DFT results

formula, symmetry, case, theory, calculated electronic band gap [eV], measured
D019 Fe₃Ga, P6₃/mmc, "+1.6% uniaxial strain along [0001], other dimensions held", HSE06, 0.0, -
RaMgF₄, Cmc2₁, -, HSE06, 8.8, -
Rb₄PbMg₃F₁₂, Im-3m, -, HSE06, 7.0, -
CdZr3, Fmmm, -, HSE06, 0.0, -
Y₅CoAg₂, Pbam, -, r²SCAN, 0.0, -
Pd₃In, P6₃/mmc, -, HSEsol+SOC, 0.0, -
Nb₅In, P4/mmm, +1.2% biaxial strain in the (001) plane, r²SCAN+D3(BJ)-ATM, 0.0, -
AgPu₄O₁₂, C2/m, -, HSE06, 1.1, -
Pb3SnTe4, R-3m, -, HSEsol, 0.9, -
C₁₇H₁₄O₃S₂, P-1, -, r²SCAN+rVV10, 2.9, -
CdI2-type CoI₂, -, -, GW (G₀W₀@r²SCAN), 2.2, -
Ag₃TaSSe₃, R3m, -, LDA, 1.2, -
SrPb₂O₂Br₂, C2/m, -, HSE06, 3.4, -
SrCrReO₆, P312, -, HSE06, 2.5, -
Be₂SSe, I-42d, -, r²SCAN, 3.3, -
Ca₄Mg₂Sb₃As, Cm, on the lattice of Sr4Mg2Sb3As, PBEsol, 0.9, -
Rb2CdO2, Pbcn, -, HSE06, 2.7, -
Hf₄Se₇Te, P3m1, on the lattice of Pt4Se7Te, r²SCAN+D3(BJ), 0.0, -
Ge₃S₂Te₄, P3m1, -, r²SCAN, 0.0, -
C₆H₁₂N₂O₅, C2/c, -, HSE06, 7.2, -
CaMg₃Zn, P2₁/m, "(010) surface plane, 4.3 Å film", HSE06, 0.0, -
CoB, I4₁/amd, -, HSE06, 0.0, "CoB (Pnma): band gap = 0 eV (a metal, no gap)"
Ag₂HgGeSe₂Te₂, Fmm2, -, MN12-SX, 0.2, -
Ba₇SiO₄(BO₃)₃Br, P6₃mc, -, HSE06, 6.0, -
Ca₂FeO₃Cl, P4/nmm, -1% biaxial strain in the (001) plane, r²SCAN, 0.0, unstrained Ca2FeO3Cl (P4/nmm): band gap = 2.19 eV (ellipsometry)
BaP15, P-1, -, HSE06, 0.0, -
white tin (Sn), -, -, SCAN, 0.0, "band gap = 0 eV (a metal, no gap)"
Mg₃V₂O₈, C2/m, -, r²SCAN+rVV10, 3.4, "Mg3V2O8 (Cmce): optical gap = 3.85 eV (fundamental absorption boundary, optical absorption)"
MgCdSi₂As₄, I-4, -, HSE06, 1.9, -
Sc2TiMnSi2, P-4m2, -, r²SCAN, 0.0, -
Ag₂Ga₂TeSe₃, C2, on the lattice of Ag2Al2TeSe3, HSE06, 1.3, -
ZrPdAu₄, C2/m, -, r²SCAN, 0.0, -